DFT results

Formula & Symmetry & Case & Theory & Remark & Result & expt. \\
\hline
PdPt₂Bi₂ & R3̄m & +2% biaxial strain parallel to (0001) & PBEsol & - & wavenumber of the lowest-lying optical phonon at the Brillouin zone centre (negative if imaginary) 74.09 cm⁻¹ & - \\
NaRhSe₂ & R3̄m & - & r2SCAN & - & effective mass of electrons 0.31 m_e & - \\
Cs₂RbNbOF₅ & I4mm & - & r2SCAN & - & length of lattice vector a 6.672 angstrom; c 9.351 angstrom; D_calc 4.430 g cm⁻³; mean nearest-neighbour distance 2.310 angstrom & - \\
LiBH₃ & C2/m & - & r2SCAN & - & D_calc 0.95 g cm⁻³; energy above the convex hull of competing phases 10 meV atom⁻¹; cohesive energy 3.33 eV per atom & - \\
Y3InO6 & R-3 & Mg on Y's site & HSE06 & further charges may be stable & (+1/-1) charge transition level above the VBM 1.14 eV; (+1/-1) charge transition level below the CBM 4.06 eV & - \\
BaHgSn & P6₃/mmc & - & r2SCAN & - & Vzz at the Ba nucleus 0.46 ×10²¹ V/m²; ηQ(Ba) 0.00; modulus of the barium nuclear quadrupole coupling e²Qq/h 2.61 MHz; max. NQR freq. (Ba) 1.30 MHz; Vzz at the Sn nucleus -18.8 ×10²¹ V/m²; ηQ(Sn) 0.00 & - \\
Ge(110)–CuSe₂ interface & - & - & r2SCAN with HSE06 band edges & this method failed its lab check & Schottky barrier Φn 0.51 eV; Schottky barrier Φp 0.14 eV & - \\
chalcopyrite CuInS2 & I-42d & temperature: 300, mass of: In, mass: 63.5 & Boltzmann equation in the hybrid HSE06, with In's mass set to 63.5 & - & average lattice thermal conductivity at 300 K from the Boltzmann transport equation (HSE06, mass of one element changed) 7.20 W/m·K; largest principal value of the HSE06 BTE lattice thermal conductivity tensor at 300 K after mass substitution on one element 7.53 W/m·K; phonon thermal conductivity κph in the lowest-κ direction at 300 K, from the Boltzmann equation with the HSE06 hybrid functional and a modified mass for one element 7.03 W/m·K; κph along the most conductive direction divided by κph along the least conductive at 300 K (Peierls–Boltzmann equation, HSE06, one element's mass artificially changed) 1.07; average κL without isotope scattering at 300 K (HSE06 BTE, one element's mass modified) 7.22 W/m·K; average phonon linewidth-to-frequency ratio at 300 K from the HSE06 Boltzmann transport equation with the mass of one element altered 3.72 % & - \\
Mg₈Ga₂Al & Immm & - & r2SCAN & - & minimum magnesium–gallium bond distance d_min 2.82 angstrom; minimum magnesium–aluminum bond distance d_min 2.95 angstrom; NN Mg–Mg separation 2.99 angstrom & - \\
Hf₂MnIr & Fm3̄m & - & r2SCAN & - & free-carrier plasma frequency 2.69 eV; √⟨v_F²⟩ 5.56 ×10⁵ m/s; ρ0λ product 40.5 ×10⁻¹⁶ Ω m² & - \\
Ag(111) [Fm3̄m] on top of AlSb(110) [F4̄3m] & - & - & r2SCAN+rVV10 & this method failed a lab check: work of separation & work of separation (WoS) 1.20 J/m2 & - \\
CdHgSe2 & Cm & (010) surface, 10.8 Å film & r2SCAN+D3(BJ)-ATM+SOC & doubtful: it includes the strain energy of another functional's geometry & E_surf 0.4 J/m2 & - \\
Cr₂Te₃ & R3̄ & - & r2SCAN with spin–orbit coupling & - & spin-only saturation magnetization μ₀M_s 0.56 T & CrTe1.5 (alloy, P-31c): saturation moment per atom 0.72 μB (5 K, magnetisation isotherm) \\
Li₃GaBi₂ & Ibam & - & r2SCAN+rVV10 & - & D_calc 5.81 g cm⁻³; energy above the convex hull of competing phases 49 meV atom⁻¹; cohesive energy 2.54 eV per atom; DOS at the Fermi level 0.07 per eV per atom & - \\
Cs₂Ni₂PaS₄ & C2/m & - & r2SCAN & - & ΔE_hull 22 meV atom⁻¹; cohesive energy 4.51 eV per atom; D_calc 5.73 g cm⁻³; spin-orbit-corrected formation energy per atom -1.307 eV per atom & - \\
MgHgSn₂As₄ & I4̄ & (103) face & r2SCAN+rVV10 & - & E_surf 0.7 J/m2 & - \\
Pb3ZrTi2O9 & Pmm2 & Pb on Zr's site, in the growth that favours it most & r2SCAN with HSE06 band edges & - & formation energy in the +2 charge state with the Fermi level at the valence band maximum 1.77 eV; formation energy in the -1 charge state with the Fermi level at the valence band maximum 3.23 eV; formation energy in the -2 charge state with the Fermi level at the valence band maximum 4.71 eV & - \\
MgCd₃Te₄ & I4̄2m & temperature: 300 K & r2SCAN+rVV10 & - & percentage ratio of third-order to harmonic forces under classical thermal sampling 24; percentage share of four-phonon interactions in the scattering of heat-conducting phonons 29; off-diagonal contribution to lattice thermal conductivity in percent 2 & - \\
NaPb₂IO₆ & P2₁/c & (101̄) face, O-terminated, with O and O beneath & r2SCAN & - & E_surf 0.5 J/m2 & - \\
MgLa₇ & Fm3̄m & neutral Mg antisite on the La site (Mg_La) (next to 12 La), periodic cell with 32 atoms & LDA & - & N(E) within ~0.4 eV of EF 1.246 states/eV per atom & - \\
Ba₅HfN₄F₂ & Amm2 & - & r2SCAN & signs depend on the cell's orientation & electronic contribution to the Pockels coefficient r42 6.26 pm/V; electronic contribution to the Pockels coefficient r23 5.76 pm/V; electronic contribution to the Pockels coefficient r51 -3.34 pm/V; electronic contribution to the Pockels coefficient r33 -0.29 pm/V; electronic contribution to the Pockels coefficient r13 -3.26 pm/V & - \\
Ag₂InBSe₄ & I4̄ & (110) face, AgBSe₂-terminated, with Se beneath, from the bulk band edges & HSE06 & - & surface IP 6.1 eV & - \\
Nd(NO₃)₃·6H₂O & P1̄ & - & r2SCAN+rVV10 & 4f levels left out & calculated band-gap energy 3.9 eV & - \\
ZrNbW4 & F-43m & - & r2SCAN & - & R at λ = 450 nm 59 %; R at λ = 550 nm 59 %; R at λ = 633 nm 58 %; R at λ = 650 nm 58 % & - \\
BaGaN & Cm & - & r2SCAN & - & calculated band-gap energy 0.0 eV & - \\
ErMo(CN)₈·4H₂O & P4/nmm & - & r2SCAN+rVV10 & 4f levels left out & calculated band-gap energy 1.3 eV & - \\
Tl₂MoCl₆ & Fm3̄m & - & HSE06 & - & largest single-site spin moment (m_max) 1.794 μB & - \\
Li₅NCl₂ & R3̄m & p-type conduction & r2SCAN with spin–orbit coupling & - & Seebeck coefficient (1e+18 cm⁻³ doping, 300 K) 636 μV/K; Seebeck coefficient (1e+19 cm⁻³ doping, 300 K) 437 μV/K; Seebeck coefficient (1e+20 cm⁻³ doping, 300 K) 240 μV/K; Seebeck coefficient (1e+21 cm⁻³ doping, 300 K) 61 μV/K & - \\
Ir(100) [Fm3̄m]/Ba₂HfS₄(101) [I4/mmm] & - & - & r2SCAN+rVV10 with HSE06 band edges & this method failed a lab check: a barrier's change between two metals on one substrate & Schottky barrier Φn -0.21 eV; Schottky barrier Φp 1.83 eV & - \\
Ca₂ZrPt₄Ga₃ & P4̄m2 & - & r2SCAN & - & R at λ = 450 nm 51 %; R at λ = 550 nm 54 %; R at λ = 633 nm 56 %; R at λ = 650 nm 57 % & - \\
K₂(SH)(SeH) & Pm & - & r2SCAN & - & effective mass of electrons 0.42 m_e & - \\
Ge₃O₄ & P4₂/mbc & - & r2SCAN & - & D_calc 5.119 g cm⁻³; mean nearest-neighbour distance 1.918 angstrom; length of lattice vector a 8.040 angstrom; c 5.658 angstrom; average distance d_avg from Ge to the 3 nearest atoms 1.952 angstrom & - \\